With DFT (PBEsol), we obtain for hexagonal B₂Ta (at 2 GPa) a near-Fermi-level density of states (DOS, window half-width ≈ 0.2 eV) of 0.319 states/eV per atom, a mean Fermi velocity ⟨v_F⟩ of 8.963 10⁵ m/s, an orientationally averaged unscreened plasma frequency of 9.280 eV, a basal-plane Drude plasma energy ħω_p of 9.165 eV, an intraband plasma energy for polarisation parallel to the c axis of 9.504 eV and a product of resistivity and electron mean free path, averaged over directions of 5.665 10⁻¹⁶ Ω m².
With r2SCAN+rVV10 fit to orders, Monte Carlo, we obtain for KFeI4 (space group P4/nbm) (transition: Néel) a Néel temperature T_N from a fit to the energies of magnetic orderings of 126 K.
Calculations on galena (PbS) (ε_biax = +1.5% in the (001) plane) with r2SCAN meta-GGA yield a strain energy of 5.189 meV atom⁻¹ and an average in-plane normal stress (+ tensile, − compressive) of 2.058 GPa.
Calculations on CeBe4N4 (space group I4/m) with DFT (PBE) yield a mass per unit volume of 4.99 g/cm^3, a formation energy ΔE_cp relative to the most competing phases of 75 meV atom⁻¹ and an E_coh per atom of 5.55 eV/atom.
With r2SCAN+rVV10, we obtain for LiMgAs (space group P4/nmm) (remark: doubtful: it includes the strain energy of another functional's geometry) a formation energy per atom of -0.79 eV/atom.
Calculations on Hg3Cl2 (space group I4/mmm) with r2SCAN+rVV10 yield a mass per unit volume of 7.06 g/cm^3, a formation energy ΔE_cp relative to the most competing phases of 102 meV atom⁻¹ and an E_coh per atom of 1.46 eV/atom.
Calculations on cubic antiperovskite BiCa₃N with PET-OMAD-S (machine-learned potential) yield a formation energy per atom of -1.13 eV/atom.
With DFT (PBE), we obtain for As₂EuNi₂ (space group I4/mmm) a maximum atom-resolved spin moment of 6.474 μ_B.
Calculations on AuBr (space group P42/ncm) (-0.75% uniaxial strain along [100]) with HSE06@PBE yield a computed minimum vertical band gap of 2.361 eV.
With optB86b-vdW, we obtain for TlPd2Se3 (space group P-3m1) a mass per unit volume of 7.99 g/cm^3, a formation energy ΔE_cp relative to the most competing phases of -40 meV atom⁻¹ and a density of states at the Fermi level of 0.07 per eV per atom.
With Stillinger-Weber (force field), we obtain for zinc-blende CdTe (+1.6% uniaxial deformation along [110]) a strain energy of 1.089 meV atom⁻¹ and a uniaxial stress (tension positive) of 0.627 GPa.
Calculations on CuInS₂ (space group P3m1) with DFT (PBEsol) yield a lowest Γ-point phonon frequency excluding acoustic modes (imaginary reported as negative) of 71.26 cm^-1.
With r2SCAN meta-GGA, we obtain for Be₁₂Hf₅La₃ (space group R-3m) a mass per unit volume of 7.14 g/cm^3, a formation energy ΔE_cp relative to the most competing phases of 58 meV atom⁻¹, an E_coh per atom of 4.58 eV/atom and a density of states at the Fermi level of 0.60 per eV per atom.
With DFT (PBEsol), we obtain for AgCo₂Ta (space group P4/mmm) an average volume per atom of 13.1 Å^3/atom.
With DFT (PBE), we obtain for BGaP₂ (space group R3m) (+1.5% uniaxial deformation along [11-20]) a computed minimum vertical band gap of 1.098 eV.
Calculations on RbAuZn2 (space group R-3m) with DFT-LDA yield a formation energy per atom of -0.18 eV/atom.
Calculations on ordered In₀.₂₅Al₀.₇₅N (space group P3m1) with RPBE yield a hole eff. mass (directional harmonic avg.) of 0.703 mₑ.
Calculations on Br₃LiPb (space group Pnma) with r2SCAN+rVV10 yield a formation energy per atom of -1.30 eV/atom.
Calculations on F₇S₂Sb (space group P1) with the Bethe-Salpeter equation (on r2SCAN's bands) yield a lowest singlet exciton binding energy from the Bethe–Salpeter equation of 1.345 eV and an energy of the lowest singlet exciton relative to the lowest triplet of 618.5 meV.
Calculations on Bi₂K₄Na (space group R-3m) with HSE06 hybrid DFT yield a computed band-gap energy of 0.00 eV.
With HSE06 hybrid DFT, we obtain for K₄PtS₂ (space group R-3m) a computed band-gap energy of 2.29 eV.
Calculations on CsGaSe₃ (space group P2₁/c) with r2SCAN+rVV10 yield a mass per unit volume of 4.60 g/cm^3, a formation energy ΔE_cp relative to the most competing phases of 5 meV atom⁻¹ and an E_coh per atom of 3.32 eV/atom.
Calculations on BiF₆Sr (space group C222) with r2SCAN meta-GGA yield a total magnetic moment per atom of 0.00 μ_B/atom.
With Boltzmann equation in r2SCAN, we obtain for scheelite-type NaO₄Re (temperature: 300) an orientationally averaged κ_lat at room temperature from r2SCAN of 0.92 W/m·K, a κ_lat along the lowest-conductivity axis (T = 300 K, BTE, r²SCAN) of 0.86 W/m·K, a lattice thermal conductivity anisotropy ratio κ_max/κ_min at room temperature (BTE, r2SCAN) of 1.10 and a ratio of coherence conductivity κ_c to total lattice thermal conductivity κ_L at room temperature (BTE with the r2SCAN functional) of 26 %.
Calculations on VTaNb2C4 (space group I-4m2) with PET-OMAD-S (machine-learned potential) yield a C44 of 114.6 GPa, a Poisson's ratio (Hill) of 0.278, a longitudinal sound speed in the polycrystalline material of 7.289 km/s, a speed of sound (shear waves, polycrystal) of 4.042 km/s and a Debye temperature Θ_D from the average sound velocity of 611.9 K.
Calculations on B₂C₂Y (space group P4/mbm) with r2SCAN meta-GGA yield a computed band-gap energy of 0.00 eV. As measured, it has a band gap of 0 eV (a metal, no gap).
With r2SCAN meta-GGA, we obtain for AlCa₂Ni₃ (space group R-3m) an average volume per atom of 16.3 Å^3/atom.
Calculations on CaOs₂P₂ (space group I4/mmm) (spin-restricted) with r2SCAN+rVV10 yield a formation energy per atom of -0.73 eV/atom.
Calculations on cristobalite-type AsBO₄ with r2SCAN+rVV10 yield a mass per unit volume of 3.71 g/cm^3, a formation energy ΔE_cp relative to the most competing phases of -52 meV atom⁻¹ and an E_coh per atom of 5.32 eV/atom. When AsBO4 (I-4) is measured, the density is 3.64 g/cm³ (tetragonal, 298 K).
With PET-OMAD-S+D3(BJ) (machine-learned potential), we obtain for ordered In₀.₅Al₀.₅P (space group P-4m2) a lowest Γ-point phonon frequency excluding acoustic modes (imaginary reported as negative) of 83.78 cm^-1.
Calculations on Ni₂Sb₂ScV (space group R3m) with r2SCAN meta-GGA yield a mass per unit volume of 7.08 g/cm^3, an E_coh per atom of 4.44 eV/atom and a density of states at the Fermi level of 0.437 per eV per atom.
Calculations on ordered Hg₀.₅Mg₀.₅S (space group R3m) with DFT-LDA yield a lowest Γ-point phonon frequency excluding acoustic modes (imaginary reported as negative) of 42.44 cm^-1.